Computed values

nickel chromium selenide (NiCrSe2) in P2_1/c | r2SCAN+rVV10 | mean atomic volume: 19.0 Å³ per atom
B2 MnNi, +3% axial strain in the [001] direction | r²SCAN | mean atomic volume: 12.5 Å³ per atom; vs experiment: unstrained MnNi (Pm-3m): volume 13.23 Å³/atom (diffraction)
URhIn intermetallic in P-62m | r²SCAN | per-atom electron population of the occupied In(5s) states: 1.0 | mean energy of the filled indium 5s states measured from the Fermi level: -5.91 eV | per-atom electron population of the occupied In(5p) states: 1.9 | mean energy of the filled indium 5p states measured from the Fermi level: -2.56 eV
Cu2EuGaO7Sr2 in Ima2 | r²SCAN | elastic constant C11: 184 GPa | elastic constant C12: 79.3 GPa | elastic constant C13: 73.5 GPa | elastic constant C22: 227 GPa | elastic constant C23: 85.0 GPa | elastic constant C33: 251 GPa
NpO6SbTl in Imma | r²SCAN | computed smallest direct band-gap energy E_g,dir: 1.67 eV | computed E_g (with SOC): 1.52 eV
TlPb2InBr6 in R3 | r2SCAN+rVV10 | conduction-band effective mass parallel to the ab plane: 0.91 m_e | electron effective mass along c: 2.7 m_e
praseodymium pentaphosphide in P2_1/m | HSE06 | 300 K undoped thermopower along the axis of third-highest σ: 176 μV/K | 600 K undoped thermopower along the axis of third-highest σ: 61 μV/K | 900 K undoped thermopower along the axis of third-highest σ: 20 μV/K
BrCN3Y2 in Cmmm | r²SCAN | V_zz at the C nucleus: -4.11 ×10²¹ V/m² | (V_xx − V_yy)/V_zz at the C site: 0.02 | V_zz at the Br nucleus: -2.21 ×10²¹ V/m² | (V_xx − V_yy)/V_zz at the Br site: 0.62 | magnitude of C_Q(Br): 16.5 MHz | position of the highest-frequency peak in the bromine NQR spectrum: 8.78 MHz
iron chromium oxide (Fe3CrO6) in Ia-3, double counting: following, kelvin: 600 | PBEsol+DMFT at 600 K | share of the density of states projected onto magnetic ions at the poorer gap edge in dynamical mean-field theory (0 if there is no gap or a wide band sets it): 14 %
nickel platinum iridium oxide (Ni2PtIrO8) in Cmmm | r2SCAN+U | bulk modulus K: 184 GPa
hafnium niobium telluride (HfNb2Te2) in I4/mmm | r2SCAN+rVV10 | computed band gap E_g: 0.00 eV
zinc tantalum nitride (Zn2TaN3) in Cmc2_1, N antisite on the Zn site (NZn), in equilibrium with the host's decomposition products | r2SCAN with HSE06 band edges | E_form at the VBM (q = -3): 13.50 eV